Simulation summary

W-Zn-Al amorphous alloy (29 at.% Zn and 22 at.% Al, balance W) by r²SCAN (remark: a learned potential made the glass; some cells are partly ordered) → density of states at the Fermi level 0.44 per eV per atom, bare electronic specific heat coefficient 1.2 ×10⁻⁴ k_B/K per atom
Ce4ThO9 (I-4) by r²SCAN+U → density of states at the Fermi level 1.33 per eV per atom, bare Sommerfeld coefficient 43.7 mJ/(mol K²), mass per unit volume 7.29 g cm⁻³, Fermi-level density of states g(EF) in the presence of SOC 1.33 per eV per atom
Ni-Ir-Ta amorphous alloy (39 at.% Ir and 9 at.% Ta, balance Ni) by r²SCAN (remark: a learned potential made the glass; some cells are partly ordered) → density of states at the Fermi level 1.2 per eV per atom, bare electronic specific heat coefficient 3.5 ×10⁻⁴ k_B/K per atom
Sm4Mg3Co2 (P2/m) by r²SCAN → density of states at the Fermi level 0.76 per eV per atom, bare Sommerfeld coefficient 16.02 mJ/(mol K²), mass per unit volume 5.81 g cm⁻³, total moment (4f moments not included) 0.00 μB per formula unit
Am1 Ce6 O12 (R3̄, #148) by r²SCAN+U → density of states at the Fermi level 1.16 per eV per atom, bare Sommerfeld coefficient 51.9 mJ/(mol K²), mass per unit volume 7.18 g cm⁻³, Fermi-level density of states g(EF) in the presence of SOC 1.17 per eV per atom
a-Ni-Ti-Ta-N (12 at.% Ti, 11 at.% Ta and 9 at.% N, balance Ni) by r²SCAN (remark: a learned potential made the glass) → density of states at the Fermi level 0.75 per eV per atom, bare electronic specific heat coefficient 2.2 ×10⁻⁴ k_B/K per atom
amorphous Ni66W34 by r²SCAN (remark: a learned potential made the glass; some cells are partly ordered) → density of states at the Fermi level 0.90 per eV per atom, bare electronic specific heat coefficient 2.5 ×10⁻⁴ k_B/K per atom
amorphous Ni50Ti28B22 by r²SCAN (remark: a learned potential made the glass) → density of states at the Fermi level 0.63 per eV per atom, bare electronic specific heat coefficient 1.8 ×10⁻⁴ k_B/K per atom
W-Zr amorphous alloy (32 at.% Zr, balance W) by r²SCAN (remark: a learned potential made the glass) → density of states at the Fermi level 0.79 per eV per atom, bare electronic specific heat coefficient 2.3 ×10⁻⁴ k_B/K per atom
W-Y-Zr-Al amorphous alloy (20 at.% Y, 17 at.% Zr and 12 at.% Al, balance W) by r²SCAN (remark: a learned potential made the glass) → density of states at the Fermi level 0.79 per eV per atom, bare electronic specific heat coefficient 2.3 ×10⁻⁴ k_B/K per atom
amorphous Zr62Si38 by r²SCAN (remark: a learned potential made the glass) → density of states at the Fermi level 0.66 per eV per atom, bare electronic specific heat coefficient 1.9 ×10⁻⁴ k_B/K per atom
Eu2 Mg1 Np1 O6 (C2/m, #12) by r²SCAN+U → density of states at the Fermi level 1.00 per eV per atom, bare Sommerfeld coefficient 23.5 mJ/(mol K²), mass per unit volume 8.08 g cm⁻³, Fermi-level density of states g(EF) in the presence of SOC 1.00 per eV per atom
Mg1 Rh1 Sm4 (F4̄3m, #216) by r²SCAN → density of states at the Fermi level 0.70 per eV per atom, bare Sommerfeld coefficient 9.90 mJ/(mol K²), mass per unit volume 7.14 g cm⁻³
Li1 O4 Ti2 (P2/m, #10) by r²SCAN+U → density of states at the Fermi level 0.06 per eV per atom, bare Sommerfeld coefficient 1.05 mJ/(mol K²), mass per unit volume 3.69 g cm⁻³; vs lab value: Li1 O4 Ti2 (Fd-3m): Sommerfeld coefficient = 19.18 mJ/(mol K²) (from 8 to 20 K, from the heat capacity, on a polycrystal)
Ti-Ni amorphous alloy (46 at.% Ni, balance Ti) by r²SCAN (remark: a learned potential made the glass; some cells are partly ordered) → density of states at the Fermi level 0.90 per eV per atom, bare electronic specific heat coefficient 2.5 ×10⁻⁴ k_B/K per atom
a-Ni-B-P (40 at.% B and 8 at.% P, balance Ni) by r²SCAN (remark: a learned potential made the glass) → density of states at the Fermi level 0.37 per eV per atom, bare electronic specific heat coefficient 1.05 ×10⁻⁴ k_B/K per atom